Computed values

Formula; Space group; Case; measured; Functional; Mean atomic volume [Å^3/atom]
Na3VSe4; I-43m; -; -; r2SCAN+rVV10; 24
Cs2TlMoF6; Fm-3m; -; volume 20.72 Å³/atom (diffraction); PBE; 22
Mo9H11; R-3m; -; -; r2SCAN; 8
La2O2Se; P-3m1; -; volume 20.44 Å³/atom (diffraction); PBE; 21
Cs3YFe2O6; P-3m1; -; -; r2SCAN+U; 22
Li3Sr4As3F2; R3m; -; -; r2SCAN; 22
spinel ZnAl2Se4; -; -; ZnAl2Se4 (I-4): volume 23.58 Å³/atom (diffraction); revPBE; 22
BiCrF8; C2/c; -; -; r2SCAN+U; 17
La2GaGe2; Cmcm; -; -; LDA; 23
CsAlTe2; I-42d; -; -; HSE06; 40
ScVO4; P6422; -; ScVO4 (I41/amd): volume 11.79 Å³/atom (296 K, diffraction); PBE; 21
MoSI; F-43m; -; -; r2SCAN; 24
ordered Sc0.5Al0.5N; P4/mmm; -; -; PBEsol; 10
ZrPtH; P4/nmm; -; -; r2SCAN; 13
K2HgO2; I4/mmm; -; volume 21.42 Å³/atom (diffraction); PBE; 23
TiHfCP; P3m1; -; -; r2SCAN; 14
Ti6AlInC2; Fm-3m; -; -; PBEsol; 15
LiBeN; Pnma; -; LiBeN (P21/c): volume 8.58 Å³/atom (diffraction); HSE06; 9
CrB-type CaSi; Cmcm; -; volume 24.22 Å³/atom (diffraction); PET-MAD-S 1.6 (machine-learned potential); 24
InP; -; -; volume 25.03 Å³/atom (diffraction); Vashishta (force field); 25
Pt2Si; I4/mmm; -1% biaxial strain in the (001) plane; unstrained Pt2Si (I4/mmm): volume 15.49 Å³/atom (diffraction); MACE-MPA-0 (machine-learned potential); 16
TiVMn; Imma; -; -; PBEsol; 13
SrHgO2; R-3m; -1.5% biaxial strain in the (0001) plane; unstrained SrHgO2 (P3221): volume 20.14 Å³/atom (diffraction); r2SCAN; 20
LuFeC2; Amm2; -; -; r2SCAN; 12
ordered K2Hf0.5Ti0.5O3; Cm; -; -; r2SCANh; 17
VReO6; P1; -; -; r2SCAN; 13
KSbO2; C2/c; -; -; PBEsol; 18
Au; -; -; volume 16.96 Å³/atom (diffraction); PBEsol; 17
anti-CdI2-type Ta2C; -; -; volume 13.77 Å³/atom (293 K, diffraction); PET-OMAD-S (machine-learned potential); 14
BN; F-43m; -; volume 5.91 Å³/atom (diffraction); non-SCC DFTB (tight binding); 6
ordered Mg0.5Cd0.5Se; P-4m2; -; -; PBEsol; 27
TiSb2O5; C2/c; -; -; r2SCAN; 15